First-principles data

tetragonal GaPt₆Mo [P4/mmm, No. 123] by r2SCAN meta-GGA -> colour CIELAB (L*) 83, colour CIELAB (a*) -1, colour CIELAB (b*) -1, colour CIELAB (C*) 1
orthorhombic Rb₅H₄Cl [Immm, No. 71] by r2SCAN+rVV10 shifted to the HSE06 gap -> refractive index at long wavelengths 1.59, electronic permittivity 2.54, refractive index at 589 nm 1.63, birefringence at long wavelengths 0.008, birefringence at 589 nm 0.010, Abbe number 20
monoclinic VLuF₆ [C2/m, No. 12] by r2SCAN+U -> energy above hull 39 meV/atom, density 4.36 g/cm³
BaSiCl6 [Fm-3m] by r2SCAN meta-GGA -> calculated band gap 3.5 eV
trigonal Mn₈VHf₃ [P3m1, No. 156] by PBEsol+DMFT at 600 K with a fixed double counting -> magnetic ions' share of the states at the poorer edge of the gap by DMFT, taken as 0 if there is no gap or a wide band sets it 0.00 %, mean lasting moment of the Mn atoms by DMFT 1.46 μB
antiperovskite InLa₃N [Pm-3m, No. 221], (001)-plane biaxial strain: +1.5% by AM05 (remark: without LO-TO splitting) -> top optical phonon 335 cm-1
triclinic C₆H₈N₁₀O₁₀ [P-1, No. 2] by r2SCAN+D3(BJ) (remark: doubtful) -> hole mass (harmonic mean over directions) 2.641 m_e
orthorhombic Pd₃GeBi₂ [Cmc2₁, No. 36] by r2SCAN meta-GGA -> unscreened plasma energy of free electrons 3.51 eV, least unscreened plasma energy over polarisations 2.75 eV, lowest plasmon 14.58 eV, plasmonic quality −ε1/ε2 at 633 nm 0.30, sunlight absorbed by an opaque piece 34 %, daylight through a 10 nm film 19 %
orthorhombic GaPr₂ [Pnma, No. 62] by r2SCAN meta-GGA -> plasma frequency 2.32 eV, rms Fermi velocity 2.63 ×10⁵ m/s, resistivity times mean free path 25.6 ×10⁻¹⁶ Ω m², lowest plasma frequency 1.90 eV, highest plasma frequency 2.71 eV, resistivity times mean free path along best axis 19.9 ×10⁻¹⁶ Ω m²
cubic PbCa₃F₈ [Pm-3m, No. 221], (001)-plane biaxial strain: -0.8% by r2SCAN meta-GGA -> energy relative to the unstrained cell 0.966 meV/atom, mean in-plane stress, positive in tension -1.361 GPa
orthorhombic Ni₅SnO₁₀B₂ [Pnma, No. 62] by r2SCAN+U shifted to the HSE06 gap -> refractive index at long wavelengths 1.93, electronic permittivity 3.74, refractive index at 589 nm 1.97, birefringence at long wavelengths 0.043, birefringence at 589 nm 0.047, Abbe number 37
orthorhombic Fe₃Mo [Cmcm, No. 63] by MACE-MPA-0 (machine-learned potential) -> bulk modulus 188 GPa
BaTiO3 [C2221] by GAM -> calculated band gap 2.5 eV; vs experiment: BaTiO3 (perovskite): band gap = 3.4 eV (thermal gap (electron-hole ionisation enthalpy), extrapolated to 0 K)
tetragonal Ga₈ZnNi₁₀Hf [I4/m, No. 87] by r2SCAN meta-GGA -> bulk modulus 173 GPa
titanite-type AlCaSiO₄F, Ti substituting for Al (TiAl) by r2SCAN with HSE06 band edges -> emission width at 300 K (hole capture at charge 0) 0.80 eV
rhombohedral CaZr(BO₃)₂ (calcium zirconium borate) [R-3, No. 148] by a hybrid's calculation of manganese's light (HSE06 ΔSCF on r2SCAN+U's structure, scaled to measurement) -> energy of Mn²⁺'s emission 2.319 eV